Simulation summary

Nb2FeGe2 [C2/m]; r2SCAN; volume per atom: 15 Å³/atom
LaRhPdSb2 [P4/nmm]; r2SCAN; volume per atom: 22 Å³/atom
ScHf6N [C2/c]; r2SCAN; volume per atom: 20 Å³/atom
MnAuBi4 [P2_1/c]; r2SCAN; volume per atom: 28 Å³/atom
NiIrSi [Pnma]; r2SCAN; volume per atom: 12 Å³/atom
RhGa3 [P42/mnm]; B3LYP; volume per atom: 18 Å³/atom [observed: RhGa3 (Cmc21): volume = 15.56 Å³/atom (diffraction)]
zinc pyroarsenate [C2/c]; r2SCAN; volume per atom: 12 Å³/atom
RbCuMnBr6 [C2]; r2SCAN+U+rVV10; volume per atom: 32 Å³/atom
C14H14AgClN4O4 [P-1]; r2SCAN+rVV10; volume per atom: 10 Å³/atom
GaAlB2As4 [Amm2]; r2SCAN; volume per atom: 18 Å³/atom
CrPt2Cu [Pmmm]; r2SCAN; volume per atom: 14 Å³/atom
WAlP [I4mm]; r2SCAN; volume per atom: 14 Å³/atom
H2Mg2O3 [P-3m1]; r2SCAN+D3(BJ); volume per atom: 8 Å³/atom
Sc5Pd6Ag [Immm]; r2SCAN; volume per atom: 17 Å³/atom
Nb5B6 [Cmmm], -0.5% equibiaxial strain in (001); PBEsol; volume per atom: 11 Å³/atom
Ba2Au5As3 [P-4m2]; r2SCAN; volume per atom: 24 Å³/atom